First-principles data

Within HSE06+BSE, LuTaO4 in I-4m2 (remark: doubtful) is found to have a binding energy E_bind of the lowest momentum-direct exciton of 0.558 eV, a lowest bright exciton energy of 3.961 eV and a refractive index at λ = 589 nm from the Bethe–Salpeter equation of 2.187.

CBr4 in I-42m (at 1 GPa) was studied in HSE06+BSE, where its binding energy E_bind of the lowest momentum-direct exciton equals 1.591 eV.

Within HSE06+BSE, ordered Hf0.75Ti0.25O2 in C2/m, monoclinic is found to have a binding energy E_bind of the lowest momentum-direct exciton of 0.661 eV and a refractive index at λ = 589 nm from the Bethe–Salpeter equation of 2.223.

Within G0W0+BSE, Cs2SbF5 in Cmcm, orthorhombic is found to have a binding energy E_bind of the lowest momentum-direct exciton of 1.631 eV, a lowest bright exciton energy of 6.273 eV and a refractive index at λ = 589 nm from the Bethe–Salpeter equation of 1.606.

YLuCl2Br4 in C2, monoclinic was studied in HSE06+BSE (remark: doubtful), where its binding energy E_bind of the lowest momentum-direct exciton equals 1.216 eV, its lowest bright exciton energy equals 4.357 eV and its refractive index at λ = 589 nm from the Bethe–Salpeter equation equals 1.955.

Ta2O5 in C2/m, monoclinic (+2.4% uniaxial strain along [001]) was studied in G0W0+BSE, where its binding energy E_bind of the lowest momentum-direct exciton equals 0.770 eV, its lowest bright exciton energy equals 4.993 eV and its refractive index at λ = 589 nm from the Bethe–Salpeter equation equals 1.941. Experimentally, unstrained Ta2O5 (phase not stated) has a refractive index of 2.28 (at 400 nm).

Within HSE06+BSE, LiBTiO4 in I-4, tetragonal is found to have a binding energy E_bind of the lowest momentum-direct exciton of 1.712 eV, a lowest bright exciton energy of 4.406 eV and a refractive index at λ = 589 nm from the Bethe–Salpeter equation of 1.935.

Within HSE06+BSE, Mg3CdO4 in Pmmm (on the lattice of Mg3ZnO4) is found to have a binding energy E_bind of the lowest momentum-direct exciton of 0.591 eV and a refractive index at λ = 589 nm from the Bethe–Salpeter equation of 1.901.

Within HSE06+BSE, CaO3 in Aea2 (+1.5% biaxial strain in the (001) plane, other dimensions held) is found to have a binding energy E_bind of the lowest momentum-direct exciton of 2.417 eV.

Within HSE06+BSE, AlNbO4 in I4_1md, tetragonal is found to have a binding energy E_bind of the lowest momentum-direct exciton of 0.633 eV and a refractive index at λ = 589 nm from the Bethe–Salpeter equation of 2.294.

Within HSE06+BSE, TlRbK2Cl4 in P2/m, monoclinic is found to have a binding energy E_bind of the lowest momentum-direct exciton of 1.126 eV, a lowest bright exciton energy of 4.089 eV, a threshold energy for strong absorption (10 per micrometer) of 3.952 eV, a R at 589 nm of 9.445 % and an index of refraction at 589 nm of 1.887.

COS in R3m, rhombohedral (at 3 GPa) was studied in G0W0+BSE, where its binding energy E_bind of the lowest momentum-direct exciton equals 2.900 eV, its lowest bright exciton energy equals 7.072 eV and its refractive index at λ = 589 nm from the Bethe–Salpeter equation equals 1.775. As measured, COS (R3m) has a refractive index of 1.574 (film, at 670 nm, 50 K, two-angle laser interferometry).

SrBeSbH(11-20) surface in P3m1, trigonal (4.2 Å film) was studied in HSE06+BSE, where its binding energy E_bind of the lowest momentum-direct exciton equals 1.172 eV and its lowest bright exciton energy equals 1.315 eV.

Sr2Ag2AsPO8 in Amm2, orthorhombic (-2% uniaxial strain along [010]) was studied in HSE06+BSE, where its binding energy E_bind of the lowest momentum-direct exciton equals 0.859 eV and its refractive index at λ = 589 nm from the Bethe–Salpeter equation equals 1.870.

KCs2F3 in I4/mmm, tetragonal was studied in HSE06+BSE, where its binding energy E_bind of the lowest momentum-direct exciton equals 1.083 eV, its lowest bright exciton energy equals 3.536 eV and its refractive index at λ = 589 nm from the Bethe–Salpeter equation equals 1.534.

Within HSE06+BSE, CSe in P213 is found to have a binding energy E_bind of the lowest momentum-direct exciton of 2.271 eV and a lowest bright exciton energy of 2.038 eV.

Within HSE06+BSE, bromoform (CHBr3) in P6_3, hexagonal (at 4.5 GPa) is found to have a binding energy E_bind of the lowest momentum-direct exciton of 1.032 eV, a lowest bright exciton energy of 4.094 eV and a refractive index at λ = 589 nm from the Bethe–Salpeter equation of 2.182.

KBSiS4 in I-4, tetragonal was studied in HSE06+BSE, where its binding energy E_bind of the lowest momentum-direct exciton equals 0.530 eV, its lowest bright exciton energy equals 4.211 eV and its refractive index at λ = 589 nm from the Bethe–Salpeter equation equals 2.437.

PNO in I2_12_12_1, orthorhombic (-3% biaxial strain in the (010) plane) was studied in HSE06+BSE, where its binding energy E_bind of the lowest momentum-direct exciton equals 0.966 eV, its lowest bright exciton energy equals 6.156 eV and its refractive index at λ = 589 nm from the Bethe–Salpeter equation equals 1.894.

Sc2S2O6ClF in Pm, monoclinic (on the lattice of Sc2Se2O6ClF) was studied in HSE06+BSE, where its binding energy E_bind of the lowest momentum-direct exciton equals 1.315 eV, its lowest bright exciton energy equals 3.996 eV and its refractive index at λ = 589 nm from the Bethe–Salpeter equation equals 1.919.

Within HSE06+BSE, AlAsO4 in I-4 (+2% biaxial strain in the (001) plane) is found to have a binding energy E_bind of the lowest momentum-direct exciton of 1.912 eV, a lowest bright exciton energy of 5.440 eV and a refractive index at λ = 589 nm from the Bethe–Salpeter equation of 1.581. Experimentally, unstrained AlAsO4 (trigonal, P3121) has a refractive index of 1.596 (at 589.6 nm).

BaTiAs2O8 in P-3, trigonal (+4.5% biaxial strain in the (0001) plane) was studied in HSE06+BSE, where its binding energy E_bind of the lowest momentum-direct exciton equals 0.809 eV and its refractive index at λ = 589 nm from the Bethe–Salpeter equation equals 2.068.

Within HSE06+BSE, RbLi2BN2 in I4/mmm, tetragonal is found to have a binding energy E_bind of the lowest momentum-direct exciton of 0.666 eV and a refractive index at λ = 589 nm from the Bethe–Salpeter equation of 2.009.

BaSrPbF6 in Imm2, orthorhombic was studied in HSE06+BSE, where its binding energy E_bind of the lowest momentum-direct exciton equals 1.520 eV, its lowest bright exciton energy equals 5.165 eV and its refractive index at λ = 589 nm from the Bethe–Salpeter equation equals 1.717.

Within HSE06+BSE, TlSrFCl2 in P2_1/m, monoclinic is found to have a binding energy E_bind of the lowest momentum-direct exciton of 0.873 eV, a lowest bright exciton energy of 4.458 eV and a refractive index at λ = 589 nm from the Bethe–Salpeter equation of 1.925.

Within G0W0+BSE, ordered NaMg0.5Hg0.5F3 in R3, rhombohedral is found to have a binding energy E_bind of the lowest momentum-direct exciton of 1.630 eV, a lowest bright exciton energy of 3.801 eV and a refractive index at λ = 589 nm from the Bethe–Salpeter equation of 1.523.

Within HSE06+BSE, CaMgO4 in R-3, rhombohedral (P-1 order with 50% unlike pairs) is found to have a binding energy E_bind of the lowest momentum-direct exciton of 2.366 eV, a lowest bright exciton energy of 3.271 eV and a refractive index at λ = 589 nm from the Bethe–Salpeter equation of 1.767.

perovskite TlMnF3 was studied in HSE06+BSE, where its binding energy E_bind of the lowest momentum-direct exciton equals 0.857 eV and its refractive index at λ = 589 nm from the Bethe–Salpeter equation equals 1.787.

KAuF6 in R-3, rhombohedral was studied in HSE06+BSE, where its binding energy E_bind of the lowest momentum-direct exciton equals 4.151 eV and its lowest bright exciton energy equals 3.182 eV.

Within HSE06+BSE, CsScO2 in P4/nmm, tetragonal is found to have a binding energy E_bind of the lowest momentum-direct exciton of 0.957 eV, a lowest bright exciton energy of 4.200 eV and a refractive index at λ = 589 nm from the Bethe–Salpeter equation of 1.941.

Within HSE06+BSE, AsOF in Cc, monoclinic (+2% biaxial strain in the (100) plane) is found to have a binding energy E_bind of the lowest momentum-direct exciton of 1.290 eV, a lowest bright exciton energy of 4.360 eV and a refractive index at λ = 589 nm from the Bethe–Salpeter equation of 1.883.

Within HSE06+BSE, Cs2KAlCl6 in Fm-3m is found to have a binding energy E_bind of the lowest momentum-direct exciton of 1.357 eV and a refractive index at λ = 589 nm from the Bethe–Salpeter equation of 1.754.